Simulation summary

r2SCAN run on silver hexafluorotitanate (P42/mnm, tetragonal) (remark: has imaginary modes) finished: optical permittivity ε_opt = 2.85, refractive index (RI) = 1.69, birefringence magnitude = 0.012, below-gap reflectance = 0.066, electronic polarizability α_e = 12.6 Å³ per formula unit, highest polar longitudinal optical phonon frequency = 641 1/cm
r2SCAN+U run on GeV3O9 (Cc, monoclinic) (remark: the magnetic order is undecided) finished: maximum local magnetic moment = 0.57 μB, μ_0M_s = 0.06 T, magnetic energy difference ΔE = E_other − E_FM (lowest-energy other order) = 1 meV per magnetic atom
r2SCAN+rVV10 run on C15H17AgN2O2S (P-1, triclinic) finished: modulus of rigidity = 6.8 GPa, Young's modulus E = 17.3 GPa, Poisson's ratio = 0.27, theoretical density = 1.81 g/cm3, inverse volume compressibility = 11.8 GPa, universal anisotropy = 2.0
r2SCAN+U run on Sr2Fe(PO4)3 (C2/c, monoclinic) finished: minimum phosphorus–oxygen bond distance d_min = 1.53 Å, minimum iron–oxygen bond distance d_min = 1.96 Å, minimum strontium–oxygen bond distance d_min = 2.45 Å
HSE06 run on Mg2CdSe3 (Cc, monoclinic) finished: theoretical smallest direct band-gap energy E_g,dir = 2.84 eV
r2SCAN run on BaPdCuP2 (I-4m2, tetragonal) finished: bare conduction-electron plasma energy E_p = 4.07 eV, minimum unscreened plasma energy over polarizations = 4.00 eV, lowest bulk plasmon energy = 13.92 eV, solar absorptance α_s (opaque) = 55 %, T_lum (film thickness 10 nm) = 41 %, spectral width of the hyperbolic regime = 0.00 eV
r2SCAN+rVV10 with HSE06 band edges run on YBiSe3 (P21/m, monoclinic), selenium monovacancy (V(Se)), 2e site, x = 0.75, y = 0.25, z = -0.02, in the growth limit that most favours the defect (remark: further charges may be stable) finished: midgap formation energy = 0.93 eV
PBEsol run on MnPd3Zn4 (P4/mmm), +1% biaxial strain in the (001) plane finished: density of states within about 0.2 eV of the Fermi energy = 0.396 states/eV per atom, spin polarization near the Fermi level = -17.28 %, largest atomic spin magnetic moment = 3.031 μB, total energy per atom referenced to zero strain = 0.735 meV atom⁻¹, ⟨σ_∥⟩ (tension positive) = 0.996 GPa
r2SCAN+U run on Ca3LaTi4O12 (Pm) finished: Drude plasma energy ħΩ_p = 1.85 eV, Fermi-surface rms average of v_F = 3.16 ×10⁵ m/s, bulk resistivity × electron mean free path = 45.9 ×10⁻¹⁶ Ω m², minimum unscreened plasma frequency = 1.67 eV, maximum Drude plasma frequency = 1.94 eV, product of resistivity and electron mean free path along the most favourable axis = 42.8 ×10⁻¹⁶ Ω m²
r2SCAN run on indium metal (Cmce, orthorhombic) finished: spectral width of the hyperbolic regime = 0.00 eV, absorptive part ε_2 of the interband dielectric function averaged from 800 to 2500 nm = 41
HSE06 run on amorphous Si3N4, Eu on Si's site, mean over sites (remark: this method failed its lab check in oxides; a learned potential made the glass) finished: trap level E_t − E_v (0/-) = 0.79 eV, trap depth E_c − E_t (0/-) = 3.42 eV, trap level E_t − E_v (-/2-) = 2.98 eV, trap depth E_c − E_t (-/2-) = 1.23 eV
r2SCAN run on Sr3Au2O4 (P42/nmc, tetragonal) finished: ΔH_f = -2.0 eV per atom
r2SCAN+rVV10 run on Rb2SnTe5 (I4/mcm, tetragonal), (110) face, terminated by half a layer of Rb, with Te beneath, from the bulk band edges finished: surface IP = 3.0 eV
r2SCAN run on C40 NbSi2 (P6422) finished: incompressibility = 184 GPa; vs experiment: bulk modulus 191.5 GPa (single crystal, resonant ultrasound spectroscopy)
r2SCAN with HSE06 band edges run on ilmenite-type MgGeO3 (R-3), Li on Mg's site, in the growth that favours it most (remark: further charges may be stable) finished: energy of formation for net charge +1 with the electron chemical potential at the VBM = 2.00 eV, energy of formation for net charge 0 with the electron chemical potential at the VBM = 1.76 eV, energy of formation for net charge -1 with the electron chemical potential at the VBM = 3.27 eV
HSE06 run on CsB3H3 (Fm-3m, cubic), neutral boron monovacancy (V(B)), 28 atoms/cell finished: theoretical E_LUMO − E_HOMO = 1.490 eV, total spin moment per cell = 1 μB, largest atomic spin magnetic moment = 0.129 μB
SG4 run on CaPdAl6 (P4/mmm), -0.8% biaxial strain in the (001) plane finished: mean atomic volume = 19 Å3/atom
r2SCAN+U and HSE06 run on CrSb(PO4)2 (P21/m, monoclinic) finished: strongest infrared line wavenumber = 1132 1/cm, integrated IR intensity (strongest peak) = 2536 km/mol, total IR intensity = 11292 km/mol, highest polar longitudinal optical phonon frequency = 1315 1/cm
AM05 run on ordered AuIn0.5Ga0.5Te2 (I-42m, tetragonal) finished: density of states within about 0.2 eV of the Fermi energy = 0.073 states/eV per atom
HSE06 run on CdZrSeO6 (P312, trigonal), using the CdTiSeO6 cell parameters finished: softest optical mode frequency at q = 0 (negative if unstable) = -88.85 1/cm
r2SCAN run on m-hafnium(IV) oxide, lanthanum–silicon complex (La(Hf)–Si(Hf)) (remark: some electrons of La_Hf–Si_Hf(-3) may be the host's own) finished: trap level E_t − E_v (-/3-) = 4.52 eV
r2SCAN+U run on PdCrF6 (P-1, triclinic) finished: average phonon frequency of the Pd atoms = 220 1/cm, average phonon frequency of the Cr atoms = 329 1/cm, average phonon frequency of the F atoms = 316 1/cm
r2SCAN+U+rVV10 run on NaBaMnCl6 (C2, monoclinic) finished: net spin moment = 0.4 μ_B/atom
r2SCAN run on Mg5In2Ga2 (Cmce, orthorhombic) finished: distance between nearest gallium atoms = 2.50 Å, minimum magnesium–gallium bond distance d_min = 2.69 Å, minimum magnesium–indium bond distance d_min = 3.03 Å
r2SCAN run on Sc6C3Se2 (C2/m, monoclinic) finished: minimum scandium–carbon bond distance d_min = 2.28 Å, minimum scandium–selenium bond distance d_min = 2.73 Å
r2SCAN run on GaAl4As5 (R3m) finished: incompressibility = 75 GPa
r2SCAN run on AgPdO(PO4) (P-1, triclinic) finished: Ag 4d electron count per atom (filled states) = 9.8, DOS-weighted average of E − E_VBM over occupied Ag 4d states = -1.76 eV, Pd 4d electron count per atom (filled states) = 8.0, DOS-weighted average of E − E_VBM over occupied Pd 4d states = -4.01 eV, P 3p electron count per atom (filled states) = 1.1, DOS-weighted average of E − E_VBM over occupied P 3p states = -6.34 eV
r2SCAN run on BiIr3S6 (P-31c, trigonal), (0001) face (remark: may be polar) finished: surface formation energy = 0.7 J/m2
r2SCAN run on CaGeO3 wollastonite (P-1), (01-1) surface, ending in O over 2 O finished: O surface-atom displacement along the outward normal, referenced to the slab center = -0.07 Å
r2SCAN+rVV10 with HSE06 band edges run on P63mc GaN(11-20) on I4/mcm Ba3SiO5(110) finished: valence-band edge of GaN above that of Ba3SiO5 = 0.622 eV, conduction-band edge of GaN above that of Ba3SiO5 = -1.12 eV
r2SCAN run on GaRuF6 (R-3, rhombohedral) finished: modulus of rigidity = 38.6 GPa, Young's modulus E = 91.1 GPa, Poisson's ratio = 0.18, theoretical density = 4.97 g/cm3, inverse volume compressibility = 43.6 GPa, universal anisotropy = 3.7
r2SCAN run on CsSbO2 (C2/c, monoclinic) finished: modulus of rigidity = 12.6 GPa, Young's modulus E = 32.3 GPa, Poisson's ratio = 0.28, theoretical density = 4.94 g/cm3, inverse volume compressibility = 19.6 GPa, universal anisotropy = 3.6